Calculated properties

AlGa3P4 [P-43m]
functional: DFT-LDA
remark: doubtful: it includes the strain energy of another functional's geometry
mixing energy relative to GaP and AlP in the F-43m structure: 3.047 meV/atom

zinc-blende cuprous chloride
functional: DFT-LDA
electron effective mass: 0.20 m₀
expt.: electron mass 0.43 m_e (experimental value from a literature table)

tetragonal B2AsSb [P-4m2], +1% (100) biaxial strain
functional: DFT (PBEsol)
cell volume per atom: 16 Å³/atom

Na2BeTiO4 [Pc]
functional: r2SCAN meta-GGA
total magnetic moment per atom: 0.0 μB/atom

La2SbP [P4/mmm]
functional: DFT (PBE)
cell volume per atom: 32 Å³/atom

tetragonal barium ditelluride [I4/mcm]
functional: AFQMC on the volume (with the RPA's size correction and r2SCAN+rVV10's curve)
equilibrium volume V0 from auxiliary-field QMC: 38.48 Å³/atom
AFQMC bulk modulus: 33 GPa

Li2Pt(OH)6 [P312]
functional: r2SCAN+rVV10
formation enthalpy: -1.2 eV atom⁻¹

cubic PtScSb [F-43m], using the ScNiSb cell parameters
functional: HSE06 hybrid DFT
calculated lowest direct band-gap energy E_dir: 2.651 eV

tetragonal IrMnHf2 [P4/mmm]
functional: r2SCAN meta-GGA
density: 15.31 g/cm3
E_coh: 6.36 eV atom⁻¹
N(EF): 0.22 per eV per atom

antifluorite Li2Te [Fm-3m], -1.2% uniaxial strain along [111]
functional: DFT (PBEsol)
lattice parameter along the a axis: 6.432 angstrom
density: 3.532 g/cm3
average nearest-neighbor distance: 2.770 angstrom
shortest Te–neighbor distance in the first coordination shell: 2.770 angstrom
first-shell Te bond distance (max.): 2.790 angstrom
⟨ε⊥⟩: 0.236 %
expt.: unstrained Li2Te (fluorite, Fm-3m): a = 6.5 Å (X-ray diffraction), density 3.39 g/cm³ (X-ray)

Nb3MoN4 [P-6m2]
functional: AM05
formation enthalpy: -1.0 eV atom⁻¹

trigonal Sn3Cu2Mg3 [P3m1]
functional: r2SCAN meta-GGA
minimum plasma frequency over polarization directions: 3.65 eV
flat-surface solar absorptance: 30 %
−ε1/ε2 at 633 nm: 1.60
reflectance at 633 nm: 72 %
T_vis (daylight, 10 nm thick film): 60 %
difference in reflectivity between polarization directions at a wavelength of 633 nm: 7 points